MgZn5Te6 in P3m1 was studied in DFT (r2SCAN), where its volume equals 29.4 Å³/atom.
Measurements on AlN (P63mc) find a volume of 10.43 Å³/atom (diffraction). aluminum nitride (AlN) was studied in TM, where its volume equals 10.4 Å³/atom.
ZrTiIr in Imma was studied in DFT (r2SCAN), where its volume equals 17.5 Å³/atom.
Within DFT (r2SCAN), Cu4Zn2Ge in Cmmm is found to have a volume of 13.4 Å³/atom.
Within PET-OMat-S (machine-learned potential), SnSi3Ge4 in P3m1 is found to have a volume of 23.8 Å³/atom.
Fr4Tl5As in I4 was studied in DFT (r2SCAN), where its volume equals 49.6 Å³/atom.
Within r2SCAN+rVV10, InSb2Te in C2/m is found to have a volume of 29.6 Å³/atom.
In experiments on WO2 (P21/c), the volume is 11.09 Å³/atom (diffraction). Within PBE0, monoclinic tungsten dioxide in P21/c is found to have a volume of 11.0 Å³/atom.
Sr2Au3ZnSb4 in P-4m2 was studied in r2SCAN+rVV10, where its volume equals 25.4 Å³/atom.
Au2Ga2Se3Te in C2 was studied in SOGGA, where its volume equals 24.5 Å³/atom.
Within DFT (r2SCAN), KLa2NbO6 in C2/m is found to have a volume of 15.8 Å³/atom.
Within DFT (r2SCAN), MnFe2Ge3 in Cmmm is found to have a volume of 14.7 Å³/atom.
Within SevenNet-l3i5 (machine-learned potential), La3TeO3 in R-3 is found to have a volume of 24.5 Å³/atom.
MgZrN2 in R-3m was studied in WC, where its volume equals 11.4 Å³/atom.
Within r2SCAN+rVV10, Na2PbNpBr8 in P2/m is found to have a volume of 33.1 Å³/atom.
Within DFT (r2SCAN), AgAlSiSe4 in I-4 is found to have a volume of 25.5 Å³/atom.
CaSn2Te3 in Immm was studied in MACE-MPA-0 (machine-learned potential), where its volume equals 33.2 Å³/atom.
NaClF6 in R-3 was studied in DFT (PBEsol) (remark: doubtful), where its volume equals 13.5 Å³/atom.
Within DFT (r2SCAN), CaCu8P4 in I4/m is found to have a volume of 14.6 Å³/atom.
Experimentally, AlAs (F-43m) has a volume of 22.67 Å³/atom (diffraction). Within DFT (PBEsol), B1 aluminum arsenide is found to have a volume of 18.0 Å³/atom.
BeHgGe2As4 in I-42m was studied in DFT (r2SCAN), where its volume equals 22.3 Å³/atom.
Sr2MgTeO6 in C2/m was studied in DFT (PBEsol), where its volume equals 12.4 Å³/atom.
Measurements on LuVO4 (I41/amd) find a volume of 12.80 Å³/atom (298 K, diffraction). zircon-type lutetium orthovanadate in I41/amd was studied in r2SCAN0, where its volume equals 12.6 Å³/atom.
Ge3Si3C2 in Pmm2 was studied in SevenNet-0 (machine-learned potential) (remark: doubtful: it relaxed to a cell whose proportions differ from the given one's by over 8%), where its volume equals 15.8 Å³/atom.